compound, symmetry, case, expt., functional, hole mobility at 300 K (AMSET) [cm2/V·s], hole drift mobility along the second-best axis at T = 300 K from AMSET [cm2/V·s], relative contribution of polar optical phonons to hole scattering in the pure crystal at 300 K [%], polar optical phonon scattering rate of holes in the pure crystal at 300 K [per ps], hole drift mobility μ computed using AMSET at a carrier density of 10¹⁹ cm⁻³ and 300 K [cm2/V·s], AMSET electrical conductivity at 300 K for a hole concentration of 10¹⁹ cm⁻³ [S/cm]
cinnabar mercury(II) telluride, P3121, "temperature: 300, bands: hse06, carriers: holes, doping: 19", HgTe (F-43m): hole mobility 100 cm²/(V s) (295 K), "AMSET without the carriers' screening of phonons (r2SCAN's bands fitted to HSE06's, with spin-orbit coupling)", 13, 14, 94, 118.3, 13, 21